Calculated properties

DFT-r2SCAN run on vacancy-ordered double perovskite Cs2PtCl6 in Fm-3m finished: volume = 30.7 Å³/atom; vs experiment: volume 29.35 Å³/atom (diffraction)